At the LDA (VWN) level, trigonal CdNaCsS2 (space group No. 156) shows a directionally averaged hole effective mass (harmonic mean) of 0.807 mₑ.

At the r2SCAN level, tetragonal Zn4Pt3RhSr2 (space group No. 115) shows a mean Bader atomic volume of strontium of 17.9 Å³, a mean Bader atomic volume of rhodium of 21.0 Å³, a mean Bader atomic volume of platinum of 26.4 Å³ and a mean Bader atomic volume of zinc of 14.2 Å³.

According to r2SCAN, tetragonal Pt2NiCr (space group No. 123) has a Drude plasma energy ħΩ_p of 5.19 eV, a root-mean-square Fermi velocity of 4.39 ×10⁵ m/s, a product of electrical resistivity ρ and carrier mean free path λ of 8.70 ×10⁻¹⁶ Ω m², a minimum plasma frequency of 5.16 eV, a ħω_p (max) of 5.20 eV and a ρ × λ (best axis) of 8.63 ×10⁻¹⁶ Ω m².

According to GFN1-xTB (tight binding), orthorhombic Sn3SiGe4 (space group No. 38) (+0.5% (100) biaxial strain) has a wavenumber of the lowest-lying optical phonon at the Brillouin zone centre (negative if imaginary) of 33.79 cm^-1.

At the r2SCAN level, YHfNi2As2 (space group P63/mmc) shows an average net Bader charge per Y atom of 1.74 e, an average net Bader charge per Hf atom of 1.77 e, an average net Bader charge per Ni atom of -0.59 e and an average net Bader charge per As atom of -1.16 e.

At the DD-RSH-CAM level, a substitutional N impurity at the Se site in rhombohedral CdMgTeSe (space group No. 160) shows an acceptor level (−1/0) above E_v of 0.11 eV and an acceptor level (−1/0) below E_c of 2.24 eV.

According to r2SCAN, BaPd2Zn3 (space group Cmcm) has a Re(ε) at 633 nm of -7.7 and an Im(ε) at 633 nm of 16.

At the r2SCAN level, tetragonal ZnCu2Zr3 (space group No. 123) shows a mean Bader atomic volume of zirconium of 16.2 Å³, a mean Bader atomic volume of copper of 19.0 Å³ and a mean Bader atomic volume of zinc of 19.5 Å³.

At the PET-MAD-S 1.6 (machine-learned potential) level, orthorhombic TaLaO4 (-1.5% (100) biaxial strain) shows a wavenumber of the lowest-lying optical phonon at the Brillouin zone centre (negative if imaginary) of 28.09 cm^-1.

At the r2SCAN level, tetragonal AuNi3Y2Ge4 (space group No. 115) shows an average net Bader charge per Y atom of 1.75 e, an average net Bader charge per Ni atom of -0.47 e, an average net Bader charge per Au atom of -0.93 e and an average net Bader charge per Ge atom of -0.29 e.

According to the Bethe-Salpeter equation (on r2SCAN's bands), rhombohedral GaScZnO4 (space group No. 160) has a Bethe-Salpeter binding energy E_b of the first singlet exciton of 0.333 eV, an oscillator strength f of the lowest-energy bright exciton, maximized over light polarization of 1.1 per nm³, a total oscillator strength f_tot of the first bright exciton of 0.73 per nm³, an offset above S_1 of the lowest singlet exciton that is not optically dark of 0.000 meV and an energy of the first bright exciton relative to the lowest singlet exciton of 0.000 meV.

According to r2SCAN, CaZrPt2Ga2 (space group P-3m1) has a per-atom electron population of the occupied Ga(4p) states of 2.5 and an occupied Ga 4p band center relative to the Fermi level of -2.71 eV.

According to r2SCAN with HSE06 band edges, a substitutional Fe impurity at the Zn site in orthorhombic TaZn2N3 (space group No. 36) (chemical potentials set by the host's decomposition products) has an E_form at the VBM (q = +2) of -1.17 eV, an E_form at the VBM (q = +1) of -1.07 eV, an E_form at the VBM (q = 0) of 0.97 eV, an E_form at the VBM (q = -1) of 4.01 eV and an E_form at the VBM (q = -2) of 7.80 eV.

At the PET-OMat-S (machine-learned potential) level, NiPd3InBi (space group P3m1) shows a V/N of 17.4 Å³/atom.

According to r2SCAN+SOC, tetragonal TiRb2Br4F2 (space group No. 139) has a r²SCAN energy gap with spin-orbit interaction of 1.75 eV.

At the GFN1-xTB (tight binding) level, wurtzite GaAs (-0.5% (11-20) biaxial strain) shows a V/N of 23.9 Å³/atom. Experimentally, unstrained GaAs (F-43m) has a volume of 22.59 Å³/atom (diffraction).

According to r2SCAN, rhombohedral PtNi (space group No. 166) has a L* of 87, an a* value of 0.00, a b* (CIELAB color) of 3 and a C* of 3.

At the HSE06 level, rhombohedral HgK2Rb2Sb2 (space group No. 166) shows a calculated VBM–CBM gap of 1.46 eV.

At the r2SCAN level, orthorhombic ZrLa (space group No. 57) shows a Re(ε) at 633 nm of -9.1 and an Im(ε) at 633 nm of 27.

At the r2SCAN level, orthorhombic MgY2La (space group No. 71) shows an EFG V_zz (La) of -6.26 ×10²¹ V/m², a η of the EFG at La of 0.09, an unsigned quadrupole coupling constant (QCC) of La of 31.2 MHz, a position of the highest-frequency peak in the lanthanum NQR spectrum of 6.68 MHz, an EFG V_zz (Y) of -4.07 ×10²¹ V/m² and a η of the EFG at Y of 0.39.

At the r2SCAN level, LaPd3Se4 (space group Pm-3n) shows a formation enthalpy of -0.99 eV atom⁻¹.

At the vdW-DF2 level, orthorhombic ZnBeTe2 (space group No. 31) ([001] axis strained uniaxially by -1.2%) shows an E_strain of 0.625 meV/atom and a tension-positive uniaxial stress of -0.582 GPa.

According to r2SCAN+rVV10, P2_1/m hafnium trisulfide (001) grown on Pca2_1 zirconia(110) has an ideal work of separation of 0.58 J/m², a minimum distance across the interface d_min of 2.94 angstrom and a dipole-induced potential shift at the interface of -0.50 eV.

According to a dielectric-dependent hybrid+SOC, Sr0.5Pb0.5Sn0.5Ti0.5O3/KTa0.5Sb0.5O3 on Sr0.5Pb0.5Sn0.5Ti0.5O3(001) (remark: this method failed a lab check: barrier for electrons) has an E_c(KTa0.5Sb0.5O3) - E_c(Sr0.5Pb0.5Sn0.5Ti0.5O3) of -0.045 eV.